We ran DFT-PBEsol on hcp Mg (P6_3/mmc) and found that its cell volume per atom is 22.5 Å³/atom. Measurements on it find a volume of 23.79 Å³/atom (diffraction).

We ran DFT-PBEsol on CsK2Au2 (I4/mmm) and found that its mass density is 5.38 g/cm^3 and its density of states at the Fermi level is 0.34 per eV per atom.

We ran DFT-r2SCAN on Na4CuMn5O10 (P-1) and found that its cell volume per atom is 10.6 Å³/atom.

When anatase-type ZrO2 (I4_1/amd) is calculated with PET-OMAD-S (machine-learned potential), the lowest ω_opt(Γ) (< 0 if imaginary) is 119.7 cm⁻¹.

We ran r2SCAN, of the electrons alone, at long wavelengths on Rb2Na2BaP2 (R-3m) and found that its refractive index n is 2.550 and its birefringence Δn is 0.087.

When SnNbHTe (R3m) is calculated with DFT-r2SCAN, the magnetic moment per atom is 0.00 μ_B/atom.

When Na2RhO3 (C2/m) (double counting: following, kelvin: 600) is calculated with PBEsol+DMFT at 600 K, paramagnetic, the E_g (DMFT, paramagnetic) is 0.0 eV, the mass renormalisation factor within DMFT is 1.8, the coefficient of the T-linear electronic heat capacity per formula unit in DMFT is 30.4 mJ/(mol K²), the largest persistent on-site moment along one axis in the paramagnetic DMFT solution is 0.6 μB and the max. local √⟨m_z²⟩ (DMFT) is 1.39 μB.

We ran r2SCAN on WS2, doped with 10^20.5 cm⁻³ Ta, grown at 1100 °C with anion share 0.75 and 10^−3.5 bar of hydrogen, annealed at 425 °C (remark: hydrogen from H2 or its compound with the anion, whichever gives it the lower chemical potential) and found that its log10 hole carrier concentration (cm-3) is 20.50, its common logarithm of the solubility per cubic centimeter is 20.82 and its supersaturation Δμ is -0.237 eV.

We ran DFT-r2SCAN on LuFe6Ga6 (Immm) and found that its ΔH_f is -0.27 eV atom⁻¹.

We ran rev-vdW-DF2 on In2TaMoS4 (P-6m2) and found that its cell volume per atom is 21.0 Å³/atom.

We ran DFT-PBEsol on β-LiAl (Fd-3m) ((001) in-plane biaxial strain of +2%) and found that its density of states within about 0.2 eV of the Fermi energy is 0.171 states/eV per atom, its mean Fermi speed is 6.029 10⁵ m/s, its Drude ħω_p (rms average over x, y and z) is 3.193 eV, its intraband plasma energy for polarisation parallel to the basal plane is 3.457 eV, its free-carrier plasma energy in the c direction is 2.588 eV and its orientation-averaged ρλ product is 34.28 10⁻¹⁶ Ω m².

When Sc5Re2C7 (Cmmm) is calculated with DFT-r2SCAN, the mass density is 6.63 g/cm^3, the E_hull (compound itself excluded from the hull) is -82 meV per atom, the cohesion energy is 6.93 eV atom⁻¹ and the density of states at the Fermi level is 0.18 per eV per atom.

When PbBr2 (Fm-3m) is calculated with DFT-PBEsol, the compression modulus is 37 GPa.

We ran DFT-r2SCAN on MgZr3Nb6 (P4mm) and found that its ΔH_f is 0.04 eV atom⁻¹.

When CaF2 (Fm-3m) ((111) in-plane biaxial strain of +2%) is calculated with DFT (LDA), the electron effective mass is 0.55 m_e.

When hcp Tl is calculated with DFT-PBE, the cell volume per atom is 31.5 Å³/atom. Experiment gives Tl (P63/mmc) a volume of 28.04 Å³/atom (5 K, diffraction).

When NbW3 (Pm-3m) is calculated with DFT-PBEsol (remark: without LO-TO splitting), the maximum zone-center phonon frequency (no LO-TO splitting) is 227 cm⁻¹.

When HfSn2SiO8 (Pm) is calculated with DFT-PBE, the calculated smallest direct gap is 1.988 eV.

We ran DFT-r2SCAN on HfSiC2 (R3m) (+2.4% biaxial strain in (0001), no Poisson relaxation) and found that its ⟨d_NN⟩ is 1.990 Å, its shortest bond length from Hf to its first coordination sphere is 2.124 Å and its first-shell Hf bond distance (max.) is 2.222 Å.

When Ca2PuF7 (Immm) is calculated with DFT-r2SCAN, the ΔH_f is -4.13 eV atom⁻¹.

We ran PBEsol+D3(BJ)+SOC on ordered Cd0.5Zn0.5S (P-4m2) (at a pressure of 0.5 GPa) and found that its harmonic average of the effective mass of holes over crystal directions is 0.347 m_e.

When a N atom occupying a C lattice site (NC) in B1 TaC (substitution level 1/16) is calculated with DFT-PBEsol, the substitutional energy is -1.13 eV.

We ran r2SCAN+rVV10 on β-K2Te2 (P6_3/mmc) and found that its mass density is 3.41 g/cm^3, its E_hull (compound itself excluded from the hull) is 17 meV per atom and its cohesion energy is 2.71 eV atom⁻¹.

We ran rev-vdW-DF2 on LuOCl (R-3m) and found that its calculated offset of the lowest direct gap above the band gap E_g in a free-standing single layer is 0.46 eV, its IP of the freestanding monolayer is 8.03 eV, its vacuum level offset ΔE_vac between the two sides of an isolated layer is 0.00 eV, its calculated band gap increase from bulk to freestanding monolayer is 0.14 eV and its net sheet magnetisation of a free-standing layer is 0 μB per nm².